The measured atomic electron affinity of Sr is 0.052 eV. Re's atomic electron affinity is 0.060 eV. The atomic electron affinity of the La atom is 0.56 eV. The atomic electron affinity of the Sn atom is 1.11 eV.